Calculated properties

DFT (r2SCAN) predicts that Al9 Cu1 Mg4 O36 Si9 (P2) has a modulus of rigidity of 53.8 GPa, an E-modulus of 142 GPa, a Poisson's coefficient ν of 0.32, a calculated density of 2.63 g/cm3, a B of 128 GPa and a universal elastic anisotropy index of 0.11.
r2SCAN+rVV10 gives La4SbAs2P (P2/m) a modulus of rigidity of 41.9 GPa, an E-modulus of 104 GPa, a Poisson's coefficient ν of 0.25, a calculated density of 5.87 g/cm3, a B of 68.6 GPa and a universal elastic anisotropy index of 0.89.
DFT (r2SCAN) predicts that GaAl3As4 (gallium aluminum arsenide) (P63mc) has a modulus of rigidity of 44 GPa and an E-modulus of 111 GPa.
DFT (r2SCAN) predicts that S1 Se2 Si1 Y4 (P2/m) has a modulus of rigidity of 52.0 GPa, an E-modulus of 128 GPa, a Poisson's coefficient ν of 0.23, a calculated density of 5.03 g/cm3, a B of 79.9 GPa and a universal elastic anisotropy index of 0.77.
DFT (r2SCAN) gives CsNaH2 (cesium sodium hydride) (P4/nmm) a modulus of rigidity of 7.0 GPa, an E-modulus of 18.0 GPa, a Poisson's coefficient ν of 0.29, a calculated density of 2.91 g/cm3, a B of 14.0 GPa and a universal elastic anisotropy index of 6.9.
DFT (r2SCAN) gives the Ta-Nb compound TaNb4 (I4/m) a modulus of rigidity of 34.5 GPa, an E-modulus of 97.3 GPa, a Poisson's coefficient ν of 0.41, a calculated density of 10.2 g/cm3, a B of 181 GPa and a universal elastic anisotropy index of 0.99.
DFT (r2SCAN) predicts that Ge7 O32 Pt1 Zr8 (C2) has a modulus of rigidity of 92 GPa and an E-modulus of 242 GPa.
DFT (r2SCAN) predicts that As10 Co5 Ni5 Sc5 Ti1 Zr4 (R3m) has a modulus of rigidity of 81 GPa and an E-modulus of 204 GPa.
DFT (r2SCAN) gives YNiIr2Si2 (yttrium nickel iridium silicide) (Imma) a modulus of rigidity of 103 GPa, an E-modulus of 263 GPa, a Poisson's coefficient ν of 0.28, a calculated density of 10.8 g/cm3, a B of 197 GPa and a universal elastic anisotropy index of 0.20.
r2SCAN+U predicts that LiTiVO4 (Imma) has a modulus of rigidity of 72 GPa and an E-modulus of 183 GPa.
DFT (r2SCAN) predicts that Sc5SnSe4 (I4/m) has a modulus of rigidity of 46.9 GPa, an E-modulus of 118 GPa, a Poisson's coefficient ν of 0.26, a calculated density of 5.11 g/cm3, a B of 80.4 GPa and a universal elastic anisotropy index of 1.0.
r2SCAN+rVV10 predicts that C7H10N2O5 (P21) has a modulus of rigidity of 11.8 GPa, an E-modulus of 30.3 GPa, a Poisson's coefficient ν of 0.28, a calculated density of 1.73 g/cm3, a B of 19.3 GPa and a universal elastic anisotropy index of 4.2.
DFT (r2SCAN) predicts that Hf2 La3 O12 Ru2 Sr1 (P1) has a modulus of rigidity of 65 GPa and an E-modulus of 174 GPa.
DFT (r2SCAN) predicts that Ge2 Se1 Te1 (R-3m) has a modulus of rigidity of 46.7 GPa, an E-modulus of 110 GPa, a Poisson's coefficient ν of 0.18, a calculated density of 5.99 g/cm3, a B of 56.6 GPa and a universal elastic anisotropy index of 1.0. In the lab, Ge2 Se1 Te1 (alloy, R3m) shows a bulk modulus of 43 GPa (synchrotron powder XRD in a diamond anvil cell).
DFT (r2SCAN) predicts that TmCu2Ge2 (I4/mmm) has a modulus of rigidity of 60.5 GPa, an E-modulus of 154 GPa, a Poisson's coefficient ν of 0.28, a calculated density of 9.00 g/cm3, a B of 114 GPa and a universal elastic anisotropy index of 0.08.
DFT (r2SCAN) predicts that VZn15 (P-6m2) has a modulus of rigidity of 35.1 GPa, an E-modulus of 93.7 GPa, a Poisson's coefficient ν of 0.34, a calculated density of 7.54 g/cm3, a B of 94.8 GPa and a universal elastic anisotropy index of 0.10.
DFT (r2SCAN) predicts that the Sr-Pd-Zn compound Sr2Pd2Zn3 (C2/m) has a modulus of rigidity of 24.4 GPa, an E-modulus of 64.1 GPa, a Poisson's coefficient ν of 0.32, a calculated density of 6.36 g/cm3, a B of 56.6 GPa and a universal elastic anisotropy index of 1.3.
DFT (r2SCAN) predicts that B20 CoSi (P213) has a modulus of rigidity of 132 GPa and an E-modulus of 337 GPa.
r2SCAN+U+rVV10 predicts that rhombohedral CrCl3 (R-3) has a modulus of rigidity of 14.3 GPa, an E-modulus of 35.6 GPa, a Poisson's coefficient ν of 0.25, a calculated density of 2.96 g/cm3, a B of 20.3 GPa and a universal elastic anisotropy index of 3.6. In experiments on CrCl3 (hexagonal), the density is 2.87 g/cm³ (298 K).
DFT (r2SCAN) gives the La-Pd-Ga compound La4Pd3Ga (Pmm2) a modulus of rigidity of 16.3 GPa, an E-modulus of 45.0 GPa, a Poisson's coefficient ν of 0.38, a calculated density of 7.46 g/cm3, a B of 63.0 GPa and a universal elastic anisotropy index of 0.62.
r2SCAN+rVV10 predicts that Au2 O10 Se3 (Cmc21) has a modulus of rigidity of 20.7 GPa, an E-modulus of 53.5 GPa, a Poisson's coefficient ν of 0.29, a calculated density of 6.03 g/cm3, a B of 35.7 GPa and a universal elastic anisotropy index of 7.0.
DFT (r2SCAN) predicts that Nb2IrSi2 (niobium iridium silicide) (C2/m) has a modulus of rigidity of 105 GPa, an E-modulus of 272 GPa, a Poisson's coefficient ν of 0.30, a calculated density of 9.45 g/cm3, a B of 225 GPa and a universal elastic anisotropy index of 0.39.
DFT (r2SCAN) gives B1 NbC a modulus of rigidity of 215 GPa and an E-modulus of 524 GPa. As measured, it has a shear modulus of 198 GPa (room-temperature experiment of Brown et al. 1966) and a Young's modulus of 429 GPa (polycrystal, 300 K, nanoindentation).
DFT (r2SCAN) gives the Zr-Pd-Cu compound Zr8Pd3Cu (P4/mmm) a modulus of rigidity of 48.2 GPa, an E-modulus of 128 GPa, a Poisson's coefficient ν of 0.33, a calculated density of 7.75 g/cm3, a B of 125 GPa and a universal elastic anisotropy index of 0.71.
DFT (r2SCAN) gives Lu2 O6 Te1 (P42/mnm) a modulus of rigidity of 85 GPa and an E-modulus of 219 GPa.
DFT (r2SCAN) predicts that Pd5ZnSi (palladium zinc silicide) (P4/mmm) has a modulus of rigidity of 53.9 GPa, an E-modulus of 146 GPa, a Poisson's coefficient ν of 0.36, a calculated density of 9.98 g/cm3, a B of 171 GPa and a universal elastic anisotropy index of 0.40.
DFT (r2SCAN) gives C5 N15 Si4 Zr16 (P3m1) a modulus of rigidity of 176 GPa and an E-modulus of 426 GPa.
DFT (r2SCAN) gives the Sc-Ni-Ir compound Sc2NiIr (Fm-3m) a modulus of rigidity of 53.2 GPa, an E-modulus of 142 GPa, a Poisson's coefficient ν of 0.34, a calculated density of 8.75 g/cm3, a B of 147 GPa and a universal elastic anisotropy index of 0.45.
DFT (r2SCAN) gives Ca2Au4InAl3 (P-4m2) a modulus of rigidity of 24.5 GPa, an E-modulus of 67.0 GPa, a Poisson's coefficient ν of 0.37, a calculated density of 8.41 g/cm3, a B of 84.2 GPa and a universal elastic anisotropy index of 0.16.
DFT (r2SCAN) predicts that Mg6InGa (P4/mmm) has a modulus of rigidity of 23.0 GPa, an E-modulus of 59.2 GPa, a Poisson's coefficient ν of 0.28, a calculated density of 3.24 g/cm3, a B of 45.8 GPa and a universal elastic anisotropy index of 0.08.
DFT (r2SCAN) gives DyFeB4 (dysprosium iron boride) (Pbam) a modulus of rigidity of 192 GPa, an E-modulus of 437 GPa, a Poisson's coefficient ν of 0.13, a calculated density of 7.59 g/cm3, a B of 197 GPa and a universal elastic anisotropy index of 0.13.
DFT (r2SCAN) predicts that Ag1 Na1 O3 Se2 Si2 (P2) has a modulus of rigidity of 10 GPa and an E-modulus of 26 GPa.